hexagonal strontium disilicide [P6$_3$mc]
functional: DFT-PBEsol
out-of-plane (c-axis) ρλ product: 59.62 10⁻¹⁶ Ω m²
Poisson's ratio (Voigt–Reuss–Hill average): 0.236
v$_L$ (polycrystal): 5.810 km/s
isotropic aggregate V$_S$: 3.413 km/s
Debye temperature Θ$_D$ from the average sound velocity: 392.5 K
observed: SrSi2 (P4332): Debye temperature 380 K (polycrystal, from elastic constants, quoted from Hashimoto et al.)